Reported measurements

Q: What conventional cell volume has been measured for SnO2 (Pbcn, 12 atoms per cell, powder, X-ray diffraction)?
A: 140.8 Å³.

Q: What conventional cell volume has been measured for MnTe (P63/mmc, Z = 2, 300 K, XRD)?
A: 100 Å³.

Q: What conventional cell volume has been measured for Nb2C (Mo2C type, P-3m1, 3 atoms per cell)?
A: 41.9 Å³.

Q: What conventional cell volume has been measured for LaGaO3 (R-3c, hexagonal axes, Z = 6, diffraction)?
A: 357.4 Å³.

Task: give the experimental result for C12H14CoF2N2O8 (C2/m, 78 atoms per cell, 293 K, diffraction).
Answer: conventional cell volume 754.6 Å³

Task: give the experimental result for H4C3N (P21/c, Z = 4, 183 K, diffraction).
Answer: conventional cell volume 297.1 Å³

Task: give the experimental result for ErCo2B2C (I4/mmm, Z = 2, 298 K).
Answer: conventional cell volume 128.6 Å³

Q: What conventional cell volume has been measured for Co2B (I4/mcm, 12 atoms per cell, Guinier powder XRD)?
A: 106.1 Å³.

Task: give the experimental result for CuLa3SnSe7 (hexagonal, P63, 24 atoms per cell).
Answer: conventional cell volume 624.8 Å³

Task: give the experimental result for Tl2B2Se7 (C2/c, 44 atoms per cell, diffraction).
Answer: conventional cell volume 1119 Å³

Task: give the experimental result for CdY2S4 (spinel, Fd-3m, 56 atoms per cell).
Answer: conventional cell volume 1394 Å³

Q: What conventional cell volume has been measured for Ag2CoInF7 (Imma, Z = 4, powder)?
A: 634.9 Å³.

Q: What conventional cell volume has been measured for Cu3Au (L1_2, Pm-3m, 4 atoms per cell)?
A: 52.61 Å³.

Q: What conventional cell volume has been measured for Sm3S4 (I-43d, 28 atoms per cell, polycrystal, 295 K, powder X-ray diffraction)?
A: 623.5 Å³.

Task: give the experimental result for Gd2(Zn2Ge)3 (P-62m, 11 atoms per cell, X-ray powder diffraction).
Answer: conventional cell volume 201.2 Å³

Task: give the experimental result for TaCr2 (MgCu2 type (C15), Fd-3m, Z = 8, low-temperature form, X-ray diffraction).
Answer: conventional cell volume 337.3 Å³

Q: What conventional cell volume has been measured for V3Pt (Pm-3n, Z = 2, diffraction)?
A: 111.1 Å³.

Q: What conventional cell volume has been measured for ZrZn (Pm-3m, Z = 1, diffraction)?
A: 37.13 Å³.

Q: What conventional cell volume has been measured for InAgS2 (I-42d, Z = 4, diffraction)?
A: 386.6 Å³.

Q: What conventional cell volume has been measured for CHN3 (P21/c, 20 atoms per cell, 298 K, diffraction)?
A: 198.5 Å³.

Task: give the experimental result for CuSbS2 (Pnma, 16 atoms per cell, diffraction).
Answer: conventional cell volume 330.6 Å³

Q: What conventional cell volume has been measured for C4H11I3N (P-1, 38 atoms per cell, 100 K, diffraction)?
A: 523.5 Å³.

Task: give the experimental result for Gd8CrTe13Cl (Cmc21, 92 atoms per cell, 153 K, diffraction).
Answer: conventional cell volume 2633 Å³

Q: What conventional cell volume has been measured for Hf2Pd2In (P42/mnm, 20 atoms per cell, polycrystal, X-ray diffraction)?
A: 374.7 Å³.